Measured properties

AlOs (Pm-3m, 2 atoms per cell) | experimental | volume of the conventional unit cell 27.03 Å³
Ce2Cu2Mg (P4/mbm, Z = 2, X-ray diffraction) | experimental | volume of the conventional unit cell 240.1 Å³
NbSiAs (P4/nmm, 6 atoms per cell, diffraction) | experimental | volume of the conventional unit cell 96.26 Å³
C7H11N3O2S (P-1, 48 atoms per cell, 273 K, diffraction) | experimental | volume of the conventional unit cell 465.3 Å³
Ce8Sb2S15 (I41cd, 200 atoms per cell, 293 K, diffraction) | experimental | volume of the conventional unit cell 4935 Å³
InH10N2Cl5O (Pnma, 76 atoms per cell, diffraction) | experimental | volume of the conventional unit cell 1007 Å³
MnV2O4 (cubic spinel, Fd-3m, 56 atoms per cell, 298 K) | experimental | volume of the conventional unit cell 618.5 Å³
Th3Si2 (P4/mbm, Z = 2, diffraction) | experimental | volume of the conventional unit cell 255 Å³
Pb5(AsO4)3Cl (apatite, P63/m, 42 atoms per cell) | experimental | volume of the conventional unit cell 678.3 Å³
BaP4W16O56 (C2/m, Z = 2, diffraction) | experimental | volume of the conventional unit cell 2076 Å³
RbGdSe2 (R-3m, hexagonal axes, 12 atoms per cell, 153 K, diffraction) | experimental | volume of the conventional unit cell 370.1 Å³
Au (fcc, Fm-3m, 4 atoms per cell, 298 K) | experimental | volume of the conventional unit cell 67.42 Å³